Simulation summary

Calculations on Ag₅Sn₂ (#15) with r²SCAN yield a Drude plasma frequency of 4.89 eV, an RMS Fermi velocity of 7.84 ×10⁵ m/s, a ρλ of 17.4 ×10⁻¹⁶ Ω m², a minimum plasma frequency of 4.54 eV, a ħω_p (max) of 5.22 eV and a ρλ product along the best axis of 16.1 ×10⁻¹⁶ Ω m².
Calculations on Ca₆Al₂NF (#225) with r²SCAN yield a density of 2.31 g/cm³.
With r²SCAN, we obtain for B2 AgCd a 400–700 nm absorption cross section per volume of a sphere in water in the small-particle limit of 18 μm²/μm³ and a 700–1350 nm absorption cross section per volume of a sphere in water in the small-particle limit of 0.89 μm²/μm³.
Calculations on Y₂B₃C₂ (#65) with r²SCAN yield an average on-site IFC (Y) of 180 N/m, an average on-site IFC (B) of 284 N/m and an average on-site IFC (C) of 392 N/m.
Calculations on RhPt3Al (Cmcm) with r²SCAN yield a nearest-neighbour bond length d(Pt–Al) of 2.62 Å and a nearest-neighbour bond length d(Rh–Pt) of 2.69 Å.
With r2SCAN+U, we obtain for FeVMoO₇ (#2) a formation energy from the elements of -2.0 eV/atom.
Calculations on Ca₂Ni₁₅Zn₂ (#166) with r²SCAN yield a Drude plasma frequency of 3.28 eV, an RMS Fermi velocity of 2.24 ×10⁵ m/s, a ρλ of 14.5 ×10⁻¹⁶ Ω m², a minimum plasma frequency of 3.13 eV, a ħω_p (max) of 3.36 eV and a ρλ product along the best axis of 13.8 ×10⁻¹⁶ Ω m².
Calculations on FrLiZnS₂ (#119) with r2SCAN + spin-orbit coupling yield a valence-band split-off energy of 0.19 eV, a spin splitting of the valence band of 2 meV, a valence-band spin-splitting constant of 0.08 eV Å and a conduction-electron spin splitting of 0.00 meV.
With PET-OMat-S (machine-learned potential), we obtain for Zr₄Fe₂Pd₂Bi₃Sb (#5) (remark: without LO-TO splitting) a highest Γ-point phonon frequency of 229 1/cm.
Calculations on Y₃V₂N₆ (#139) with r²SCAN yield an average QTAIM atomic volume of Y of 12.8 Å3, an average QTAIM atomic volume of V of 7.5 Å3 and an average QTAIM atomic volume of N of 13.5 Å3.
With r2SCAN+rVV10, we obtain for GaP₃N₆ (#96) a theoretical minimum direct band gap of 4.20 eV.
Calculations on Sr₃ZrV₂O₉ (#5) with r2SCAN+U and HSE06 (remark: signs depend on the cell's orientation) yield a piezoelectric coefficient d34 of -12.3 pC/N and a piezoelectric coefficient d36 of -6.8 pC/N.
With r²SCAN, we obtain for LaBiV₂O₈ (#119) an average on-site IFC (La) of 204 N/m, an average on-site IFC (Bi) of 121 N/m, an average on-site IFC (V) of 782 N/m and an average on-site IFC (O) of 215 N/m.
With r2SCAN+U+rVV10, we obtain for the (001) surface of CoO2 (C2/m) (ending in O over Co, from the bulk band edges) a CBM depth below vacuum of 7.2 eV.
With r²SCAN, we obtain for a Pb atom occupying a Hf lattice site in Hf₆Zr₂N (#225) (1 in every 24 substituted) a mean density of states in a window of roughly ±0.4 eV centred on E_F of 0.997 states/eV per atom.
With HSE06, we obtain for a random alloy of InP0.244As0.756 (F-43m) a theoretical band gap in the presence of spin-orbit coupling of 0.57 eV and a theoretical E_g bowing factor of 0.08 eV.
Calculations on TiNb₂Mo₃ (#65) with WC yield a mean density of states in a window of roughly ±0.4 eV centred on E_F of 1.060 states/eV per atom.
With r²SCAN, we obtain for RhPt₃Zn₄ (#123) (remark: metallic, and in good metals electrons carry most of the heat) a B/G of 3.41, a longitudinal sound velocity of 4.40 km s⁻¹, a transverse sound velocity of 2.02 km s⁻¹, a Debye sound velocity v_D of 2.28 km s⁻¹, a characteristic Debye temperature Θ of 282 K and an amorphous limit of the lattice thermal conductivity of 0.81 W/m·K.
With r2SCAN+rVV10, we obtain for C₁₂H₁₂CuN₂O₆ (#9) an antiferromagnetic transition temperature of 0.64 K, a mean-field ordering temperature of 0.88 K, a Curie–Weiss θ of -0.59 K and a bandwidth of the spin-wave dispersion of 0.53 meV.
With r²SCAN, we obtain for K₂AgS₈O₂₆ (#2) a magnetic moment of 0.0 μB/atom.
Calculations on In₄GaAs₅ (#44) with HSE12s yield a theoretical min. direct gap of 0.585 eV. Experimentally, In0.8Ga0.2As (alloy, zinc blende, F-43m) has a band gap of 0.56 eV (film, 77 K, photoluminescence).
Calculations on Sr5Bi2As (Pnma) with r2SCAN+rVV10 yield an EFG V_zz (Bi) of 9.92 ×10²¹ V/m², an electric field gradient asymmetry η at the bismuth nucleus of 0.59, a magnitude of the Bi quadrupole coupling constant of 101 MHz, a position of the highest-frequency peak in the bismuth NQR spectrum of 16.4 MHz, an EFG V_zz (As) of 5.25 ×10²¹ V/m² and an electric field gradient asymmetry η at the arsenic nucleus of 0.05.
With r²SCAN, we obtain for Sc4Mg3Al (R-3m) an average QTAIM atomic volume of Sc of 16.2 Å3, an average QTAIM atomic volume of Mg of 22.4 Å3 and an average QTAIM atomic volume of Al of 44.3 Å3.
With r²SCAN, we obtain for Cu₈Se₃S₃ (#166) a 400–700 nm absorption cross section per volume of a sphere in water in the small-particle limit of 13 μm²/μm³ and a 700–1350 nm absorption cross section per volume of a sphere in water in the small-particle limit of 22 μm²/μm³.
With r²SCAN, we obtain for CoPd2 (Immm) a percent change in lattice parameter a per 1% change in volume of 0.32, a Δb/b (%) per 1% ΔV/V of 0.30 and a percent expansion of the c axis for 1% volume expansion of 0.37.
Calculations on SnGe₂STe₂ (#156) (under 2 GPa) with r²SCAN (remark: without LO-TO splitting) yield a highest Γ-point phonon frequency of 221 1/cm.
With HSE06 + spin-orbit coupling, we obtain for electrons in the conduction band of Ag₃Bi₃SnSe₈ (#166) a maximum power factor per unit relaxation time (PF/τ) at 300 K of 11 ×10¹⁰ W/(m K² s), a maximum power factor per unit relaxation time (PF/τ) at 600 K of 26 ×10¹⁰ W/(m K² s) and a maximum power factor per unit relaxation time (PF/τ) at 900 K of 37 ×10¹⁰ W/(m K² s).
Calculations on Tm on In's site in AuInS (P21/c) (in the growth that favours it most) with r2SCAN with HSE06 band edges (remark: further charges may be stable) yield a formation energy (E_F = E_g/2) of 2.20 eV.
With r²SCAN, we obtain for BaMgIrIn2 (P4/mmm) a density of electronic states at ε_F of 0.45 per eV per atom.
Calculations on Cr3NbHf2N6 (P3m1) (at 5 GPa) with PBEsol yield a magnetic moment of 0.6 μB/atom.
Calculations on Hf2Pt9Al (P4/mmm) with r²SCAN yield a 400–700 nm absorption cross section per volume of a sphere in water in the small-particle limit of 8.0 μm²/μm³ and a 700–1350 nm absorption cross section per volume of a sphere in water in the small-particle limit of 2.6 μm²/μm³.
Calculations on a film of tetragonal copper aluminum ditelluride (001) on tetragonal AlInAs₂ (001) [zincblende (100)], lattice match 4 with r2SCAN+rVV10 with dielectric-dependent hybrid r2SCAN band edges (remark: not checked against measurements) yield a VBO (CuAlTe₂ relative to AlInAs₂) of 0.57 eV and a CBO (CuAlTe₂ relative to AlInAs₂) of 1.21 eV.